Simulation summary

## BaCuSb [P-6m2]
r2SCAN+rVV10 results
bulk-to-shear modulus ratio: 1.56
longitudinal wave velocity: 3.91 km/s
transverse sound velocity: 2.30 km/s
mean acoustic wave velocity: 2.55 km/s
Debye temperature θD: 248 K
minimal lattice thermal conductivity (k_min): 0.50 W m-1 K-1

## YPd6Sn [Fm-3m]
r2SCAN results
weighted surface energy of the Wulff shape: 1.42 J/m2
relative area of the most exposed facet family in the Wulff construction: 58 %
flatness of the minimum-surface-energy crystal shape: 1
elongation of the Wulff polyhedron: 1
Wulff crystal sphericity: 0.95
nanoparticle formation energy (size 5 nm): -0.494 eV/atom

## Ru4Al3B2 [P4/mmm]
r2SCAN results
Im ε_inter at ħω = 0.5 eV: 29
Im ε_inter at ħω = 0.75 eV: 24
Im ε_inter at ħω = 1 eV: 17
Im ε_inter at ħω = 1.25 eV: 15
Im ε_inter at ħω = 1.5 eV: 18
Im ε_inter at ħω = 2 eV: 15

## HgInPSe [R3m]
evGW0 results
theoretical bandgap energy: 0.57 eV

## Ca2In3Ga [Pmm2]
r2SCAN results
average Ca Bader charge: 1.35 e
average In Bader charge: -0.66 e
average Ga Bader charge: -0.71 e

## ScNiIn [P-62m]
r2SCAN results
electron occupation of the 3d subshell per scandium atom: 1.9
Sc 3d-band center vs. EF (occupied states): -1.75 eV
electron occupation of the 3d subshell per nickel atom: 8.9
Ni 3d-band center vs. EF (occupied states): -1.69 eV
electron occupation of the 5s subshell per indium atom: 1.2
In 5s-band center vs. EF (occupied states): -6.00 eV

## Na3TlO2 [Pnma], electrons
r2SCAN + SOC results
S at carrier concentration 1e+18 cm⁻³ and T = 600 K: -616 uV/K
S at carrier concentration 1e+19 cm⁻³ and T = 600 K: -418 uV/K
S at carrier concentration 1e+20 cm⁻³ and T = 600 K: -224 uV/K
S at carrier concentration 1e+21 cm⁻³ and T = 600 K: -65 uV/K

## MnPt5 [Cmmm], +1% biaxial strain in the (010) plane
HISS results
remark: doubtful
elastic strain energy: 2.902 meV per atom
average in-plane stress (tensile positive): 2.811 GPa

## Ti3Nb3Ir2 [Pmm2]
r2SCAN+D3(BJ)-ATM+SOC results
mean atomic volume: 16.2 Å3/atom

## KCdB3O6 [C2/c]
r2SCAN + SOC results
spin-orbit-induced spin splitting in the valence band: 0.00 meV
linear spin-splitting coefficient for holes: 0.00 eV Å
conduction band spin-splitting energy: 0.00 meV
CB spin-splitting coefficient α: 0.00 eV Å

## HfRuSn [Pnma]
r2SCAN results
nearest-neighbour bond length d(Ru–Sn): 2.64 Å
nearest-neighbour bond length d(Hf–Ru): 2.69 Å

## TiFe4In [F-43m]
r2SCAN results
net spin moment: 1.28 μB/atom

## barite (BaSO4)
r2SCAN0 results
enthalpy of formation: -2.51 eV/atom
experimental value: formation enthalpy -1473.2 kJ/mol (298 K)

## Mg3Hg3Se5Te [P3m1], on the lattice of Cd3Hg3Se5Te
PBEsol results
minimum optical phonon frequency ω_min at the Γ point (imaginary modes negative): 16.39 cm^-1

## K2VO2F3 [Pnma]
r2SCAN results
electron occupation of the 2p subshell per fluorine atom: 5.7
occupied F 2p band center relative to the valence band maximum: -3.06 eV

## ZrNbBi2 [P4mm]
r2SCAN+D4 results
net spin moment: 0.00 μB/atom

## La6ScIn5 [P2/m]
r2SCAN results
electric field gradient Vzz at Sc: -2.09 ×10²¹ V/m²
scandium electric field gradient (EFG) asymmetry parameter: 0.94
abs(CQ) for Sc: 11.1 MHz
highest nuclear quadrupole resonance frequency of scandium: 2.15 MHz

## La2Pt6Sn [C2/m]
r2SCAN results
remark: metallic, and in good metals electrons carry most of the heat
bulk-to-shear modulus ratio: 3.36
longitudinal wave velocity: 3.80 km/s
transverse sound velocity: 1.76 km/s
mean acoustic wave velocity: 1.98 km/s
Debye temperature θD: 217 K
minimal lattice thermal conductivity (k_min): 0.55 W m-1 K-1

## Al2(SO4)(OH)3Cl·6H2O [C2/c], electrons
HSE06 + SOC results
S at carrier concentration 1e+18 cm⁻³ and T = 300 K: -403 uV/K
S at carrier concentration 1e+19 cm⁻³ and T = 300 K: -212 uV/K
S at carrier concentration 1e+20 cm⁻³ and T = 300 K: -68 uV/K

## Sc3RhS6 [R-3]
r2SCAN results
conduction-band effective mass: 1.10 mₑ

## monoclinic InNbO4
vdW-DF-cx results
bulk modulus B: 171 GPa
experimental value: bulk modulus 179 GPa (powder, synchrotron X-ray diffraction under pressure)

## Rb2AgTaS4 [Fddd]
r2SCAN results
theoretical bandgap energy: 2.85 eV

## CdPb3S2Se2 [Pmm2], same cell size and shape as MgPb3S2Se2
r2SCAN results
remark: doubtful: the gap is so narrow that the bands may be crossed or inverted
theoretical lowest direct band-gap energy E_dir: 0.439 eV

## ordered Ba0.5Ca0.5Te2 [P4/nbm], Sb at the Te position, in the growth limit that most favours this defect
r2SCAN+rVV10 with HSE06 band edges results
formation energy with the Fermi level at midgap: 1.14 eV

## Pt5SnP [P4/mmm]
PBEsol results
enthalpy of formation: -0.42 eV/atom

## Na3MnCr2S6 [C2/m]
HSE06 results
theoretical bandgap energy: 0.81 eV

## AlS [C2/m]
r2SCAN+rVV10 shifted to the HSE06 gap results
refractive index at 589 nm at 41° to the c axis: 2.33
n (E ∥ b, λ = 589 nm): 2.39
real part of the refractive index at 589 nm with the electric field 12° off the a axis: 2.42

## RuAl(110) deposited on YB-terminated YB2(11−21)
r2SCAN+rVV10 results
work of separation: 3.90 J/m2
work of adhesion (limited to the metal's work of cohesion): 3.90 J/m2
equilibrium wetting angle θeq: 64 °
film–substrate separation: 1.59 Å

## TaZn [P4/mmm]
PET-MAD-S 1.6 (machine-learned potential) results
remark: without LO-TO splitting
ω_max(Γ): 229 cm^-1

## (100) perovskite LaLuO3 surface, terminated by 2 O over LaO
r2SCAN results
surface energy per unit area: 1.19 J/m2

## ZnV1.5Cr0.5O4 [I41/a], random alloy
r2SCAN+U results
average first-neighbour V–O interatomic distance: 2.02 Å
average first-neighbour Cr–O interatomic distance: 2.00 Å

## NdOF [Pnma]
r2SCAN results
nearest-neighbour bond length d(Nd–O): 2.34 Å
nearest-neighbour bond length d(Nd–F): 2.44 Å